crystal	symmetry	system	experiment	method	remark	result
FePS3	C2/m	-	a = 5.958, b = 10.31, c = 6.73 Å (powder X-ray diffraction, on the paper's own axes)	B3LYP	it relaxed far from the starting structure	a 6.069 Å; length of lattice vector b 10.540 Å; lattice parameter c 11.362 Å; angle β between lattice vectors a and c 102.82 degrees
Zr4Ta2SiC4	C2/m	at 8 GPa	-	r²SCAN	-	a 5.774 Å; length of lattice vector b 9.963 Å; lattice parameter c 5.770 Å; ρ 8.629 g/cm^3; mean nearest-neighbour distance 2.259 Å; minimum distance from Si to its nearest neighbors 2.378 Å
intermetallic CaZn2	Imma	-	a = 4.591, b = 7.337, c = 7.667 Å (on the paper's own axes)	PBE+D3	-	a 4.516 Å; length of lattice vector b 7.221 Å; lattice parameter c 7.402 Å
AlB2-type NbB2	P6/mmm	-	a = 3.1, c = 3.3 Å (hexagonal)	SCAN	-	a 3.093 Å; lattice parameter c 3.333 Å
AgPN2	I-42d	at 12 GPa	-	r²SCAN	-	a 4.782 Å; lattice parameter c 7.313 Å; ρ 6.626 g/cm^3; mean nearest-neighbour distance 1.801 Å; minimum distance from N to its nearest neighbors 1.622 Å; distance from nitrogen to the furthest atom in its first coordination sphere 1.622 Å
Mg2ScGe (magnesium scandium germanide)	P4/mmm	-	-	GGA-PBEsol	-	a 4.140 Å; lattice parameter c 4.445 Å; ρ 3.623 g/cm^3; mean nearest-neighbour distance 2.927 Å
C15H15N3O2	P-1	at 3 GPa	C15H15N3O2 (P-1): a = 8.237, b = 8.499, c = 11.211 Å (single crystal, 130 K, single-crystal diffraction, on the paper's own axes)	rVV10	-	a 7.893 Å; length of lattice vector b 7.978 Å; lattice parameter c 10.35 Å; ρ 1.618 g/cm^3; mean nearest-neighbour distance 1.147 Å; minimum distance from H to its nearest neighbors 1.036 Å
o-Ni4B3	-	-	a = 11.954, b = 2.982, c = 6.568 Å (diffraction, on the paper's own axes)	AM05	-	a 11.795 Å; length of lattice vector b 2.978 Å; lattice parameter c 6.482 Å
Ti2MoWAg6Al6	Fmmm	+2.4% uniaxial strain along [010]	-	GGA-PBEsol	-	a 8.089 Å; length of lattice vector b 8.408 Å; lattice parameter c 15.06 Å; ρ 7.680 g/cm^3; mean nearest-neighbour distance 2.729 Å; minimum distance from Al to its nearest neighbors 2.683 Å
intermetallic WCrNi6	Pmm2	+1% uniaxial strain along [010]	-	GGA-PBEsol	-	a 4.099 Å; length of lattice vector b 4.997 Å; lattice parameter c 4.334 Å; ρ 11.00 g/cm^3; mean nearest-neighbour distance 2.460 Å; minimum distance from Cr to its nearest neighbors 2.467 Å
FeB-type TiSi	-	-	a = 6.55, b = 3.64, c = 4.99 Å (published cell of synthetic TiSi, on the paper's own axes)	vdW-DF-cx	-	a 6.487 Å; length of lattice vector b 3.625 Å; lattice parameter c 4.980 Å
In5AsSb4	Cmmm	-	-	r²SCAN	-	a 5.692 Å; length of lattice vector b 23.90 Å; lattice parameter c 4.117 Å; ρ 6.736 g/cm^3; mean nearest-neighbour distance 3.007 Å
intermetallic Ti3Mo2Co	P4/mmm	-	-	r²SCAN	-	a 3.099 Å; lattice parameter c 9.325 Å; ρ 7.314 g/cm^3; mean nearest-neighbour distance 2.675 Å; shortest interatomic distance 2.641 Å
CrSb3S8	R-3m	-	-	r2SCAN+rVV10	-	a 7.240 Å; lattice parameter c 17.63 Å; ρ 4.194 g/cm^3; mean nearest-neighbour distance 2.482 Å; mean interlayer spacing ⟨d⟩ 5.877 Å
intermetallic Ti3NbMn4	Pmmm	-	-	r²SCAN	-	a 2.987 Å; length of lattice vector b 4.227 Å; lattice parameter c 8.436 Å; ρ 7.112 g/cm^3; mean nearest-neighbour distance 2.570 Å; minimum distance from Mn to its nearest neighbors 2.548 Å
intermetallic HfTiAl2	P4/mmm	-	-	r²SCAN	-	a 4.096 Å; lattice parameter c 4.139 Å; ρ 6.704 g/cm^3; mean nearest-neighbour distance 2.896 Å
TiCoGe2Si2	R3m	-	-	r²SCAN	-	a 3.692 Å; lattice parameter c 23.36 Å; ρ 5.567 g/cm^3; mean nearest-neighbour distance 2.374 Å
BaPbHfNbO6	I-4m2	-	-	r²SCAN	-	a 5.811 Å; lattice parameter c 8.226 Å; ρ 8.511 g/cm^3; mean nearest-neighbour distance 2.211 Å
cementite-type Pd3Si	-	-	a = 5.735, b = 7.555, c = 5.26 Å (diffraction, on the paper's own axes)	r2SCANh	-	a 5.840 Å; length of lattice vector b 7.537 Å; lattice parameter c 5.239 Å
zinc-blende HgSe	F-43m	-	a = 6.085 Å (zincblende, 300 K)	r²SCAN	-	a 6.183 Å
LuSi	Cmcm	-	a = 4.15, c = 3.75 Å (on the paper's own axes)	r2SCAN+D4	-	a 4.123 Å; length of lattice vector b 10.203 Å; lattice parameter c 3.741 Å
Na2Be4(B2O5)(BO3)2	P1	-	-	LAK	-	a 8.854 Å; length of lattice vector b 12.727 Å; lattice parameter c 15.247 Å; interaxial angle alpha 90.02 degrees; angle β between lattice vectors a and c 89.98 degrees; lattice angle γ 69.55 degrees
intermetallic TiGa2	Cmmm	-1.2% uniaxial strain along [010]	-	r²SCAN	-	a 3.864 Å; length of lattice vector b 11.99 Å; lattice parameter c 3.971 Å; ρ 6.760 g/cm^3; mean nearest-neighbour distance 2.649 Å; minimum distance from Ti to its nearest neighbors 2.661 Å
Rb2KCu3AsP	R3m	-	-	HSE	-	a 6.034 Å; lattice parameter c 20.37 Å; ρ 3.930 g/cm^3; mean nearest-neighbour distance 2.746 Å; average distance from Rb to its 14 nearest neighbors 3.597 Å